Computed values

crystal, space group, system, experimental value, method, remark, result
CsTlSiSe2S, C2/m, -, -, r2SCAN+rVV10, -, calculated band-gap energy 2.64 eV
magnesium iridium silicide (Mg3Ir4Si), I4/mmm, -, -, r2SCAN meta-GGA, -, elastic constant C11 348 GPa; elastic constant C12 121 GPa; elastic constant C13 123 GPa; elastic constant C33 290 GPa; elastic constant C44 107 GPa; elastic constant C66 110 GPa
lead manganese indium bromide (PbMnInBr5), C2/c, -, -, r2SCAN+U+rVV10, -, electron effective mass me* along the b direction 0.69 m0; me* at 5° from [101] 0.79 m0; electron effective mass along [10−1] 1.9 m0
SrThP2, P63/mmc, -, -, r2SCAN meta-GGA, -, V/N 27.7 Å3/atom
barite (BaSO4), -, (210)-oriented surface, -, r2SCAN meta-GGA, -, specific surface energy 0.40 J m⁻²
beta-V2O5, P21/m, "+2.4% uniaxial strain along [100], other dimensions held", -, rVV10, -, softest optical mode frequency at q = 0 (negative if unstable) 79.46 cm⁻¹
CdGeN2, I-42d, "N interstitial (N_i), in equilibrium with the host's decomposition products", -, r2SCAN with HSE06 band edges, further charges may be stable, defect formation energy E^f for a mid-gap Fermi level 3.34 eV
strontium zinc oxide (SrZnO2), P3121, negative charge carriers (e⁻), -, r2SCAN with spin–orbit coupling, -, Seebeck coefficient α for a doping density of 1e+18/cm³ at 900 K -513 μV K⁻¹; Seebeck coefficient α for a doping density of 1e+19/cm³ at 900 K -317 μV K⁻¹; Seebeck coefficient α for a doping density of 1e+20/cm³ at 900 K -140 μV K⁻¹
CeOBr2, P63/mmc, -, -, r2SCAN+rVV10, -, electric field gradient Vzz at Ce 25.3 ×10²¹ V/m²; quadrupole asymmetry parameter for cerium 0.00; electric field gradient Vzz at O -2.18 ×10²¹ V/m²; quadrupole asymmetry parameter for oxygen 0.00; O NQCC (absolute value) 1.35 MHz; frequency of the uppermost O NQR line 0.405 MHz
VZn3 on 6H-SiC(000-1), -, -, -, r2SCAN meta-GGA, -, interfacial energy per unit area (γ_int) 1.61 J m⁻²
niobium iron boride (NbFeB2), Pnma, "j: 0.4, double counting: fixed, bands: pbesol, kelvin: 600", -, "PBEsol+DMFT at 600 K with J = 0.4 eV and a fixed double counting, paramagnetic", -, "charge gap of the paramagnetic DMFT solution 0.0 eV; ratio of the DMFT effective mass to the band mass 1.54; linear specific-heat coefficient γ (DMFT, per f.u.) 13.9 mJ/(mol K²); largest long-lived local moment along one axis in paramagnetic DMFT 0.45 μB; largest equal-time local moment along one axis in DMFT 1.67 μB"
La2Zn17 intermetallic, R-3m, -, volume = 16.89 Å³/atom (diffraction), MACE-MPA-0 (machine-learned potential), -, V/N 16.8 Å3/atom
Zr3CoNiPtAl3, P-6, -, -, r2SCAN meta-GGA, -, Bader partial charge averaged over Zr sites 1.55 e; Bader partial charge averaged over Co sites -1.99 e; Bader partial charge averaged over Ni sites -3.01 e; Bader partial charge averaged over Pt sites -2.82 e; Bader partial charge averaged over Al sites 1.06 e
Mn3Co5 intermetallic, Pmm2, -, -, DFT (PBEsol), -, net magnetization 0.22 μ_B/atom
vanadium bromide (VBr2), P-3m1, -, -, r2SCAN+U+rVV10, -, "rms displacement of V along c at 298 K 0.120 angstrom; root mean square atomic displacement (V, ⊥ c, 298 K) 0.102 angstrom; rms displacement of Br along c at 298 K 0.117 angstrom; root mean square atomic displacement (Br, ⊥ c, 298 K) 0.110 angstrom"
KVHBP2O9, P-1, -, -, r2SCAN+U, -, K 3p orbital occupancy per atom 6.0; barycentre of the filled part of the K 3p band referenced to the valence band edge Ev -12.55 eV; V 3d orbital occupancy per atom 3.0; barycentre of the filled part of the V 3d band referenced to the valence band edge Ev -2.25 eV; H 1s orbital occupancy per atom 0.3; barycentre of the filled part of the H 1s band referenced to the valence band edge Ev -8.33 eV
sodium iron fluoride (Na5FeF8), Cmmm, -, -, r2SCAN+U, -, mh* along c 12 m0; effective hole mass parallel to a 17 m0
lanthanum titanium sulfide (La6Ti3S14), P3, -, -, r2SCAN meta-GGA, -, V/N 23.9 Å3/atom
niobium tin sulfide (NbSn2S6), C2/m, -3% [001] uniaxial strain, -, DFT-LDA, -, density of states within about 0.2 eV of the Fermi energy 0.239 states/eV per atom
HoAgPb intermetallic, P63mc, -, -, r2SCAN with spin–orbit coupling, "The undoped crystal's own electrons and holes change the coefficient by 10 μV/K or more up to 10²⁰ per cm³ at 300 K, up to 10²¹ at 600 K and up to 10²¹ at 900 K, and the second set's often at heavier doping and lower temperature too. Those values, of which some even have their sign reversed, hang on the overlap, and on giving electrons and holes the same relaxation time. r2SCAN can close a real gap", undoped thermopower S at room temperature with relaxation time inversely proportional to the DOS 2 μV K⁻¹; undoped thermopower S at 600 K with relaxation time inversely proportional to the DOS 6 μV K⁻¹; undoped thermopower S at 900 K with relaxation time inversely proportional to the DOS 9 μV K⁻¹
Tl4USe4, C2/m, -, -, r2SCAN+rVV10, -, hole effective density of states (Nv) at room temperature 3.3e+20 cm⁻³; energy separation to the next valence band of the same spin 0.24 eV; energy separation between the spin-up and spin-down valence-band maxima 0.62 eV
strontium neptunium hafnium sulfide (Sr2NpHfS6), P21/c, Mössbauer hyperfine parameters of 237Np, -, r2SCAN meta-GGA, -, Np isomer shift relative to NpAl2 -4 mm/s
TiVP, Pmmn, -, -, MACE-MPA-0 (machine-learned potential), doubtful; without LO-TO splitting, maximum zone-center phonon frequency (no LO-TO splitting) 421 cm⁻¹
potassium bismuth oxide (K3BiO), P1, -, -, HSE06 hybrid DFT, -, calculated band-gap energy 1.12 eV